First-principles data

formula	symmetry	method	incompressibility [GPa]	experimental value
YAg4In	F-43m	DFT (PBEsol)	100	-
CaMg₇	P-6m2, hexagonal	DFT (r2SCAN)	34	-
Na2Ca4ZrNbSi4O17F	P21	DFT (r2SCAN)	106	-
CZTS	P-42c, tetragonal	DFT (r2SCAN)	77	Cu2ZnSnS4 (ordered kesterite, I-4): bulk modulus = 74 GPa (300 K, high-pressure powder XRD)